Formula  Symmetry  Case  lab value  Method  Lattice part of the thermal conductivity parallel to c at 300 K (Boltzmann transport theory, HSE06 hybrid DFT) [W/(m·K)]
ScInO3  No. 185  temperature: 300  -  HSE06 hybrid DFT  3.39
Cu4TiTe4  P-43m  temperature: 300  -  HSE06 hybrid DFT  3.37
NiAs-type BaO  P63/mmc  temperature: 300  BaO (Fm-3m): thermal conductivity 2.3 W/(m K) (300 K)  HSE06 hybrid DFT  4.16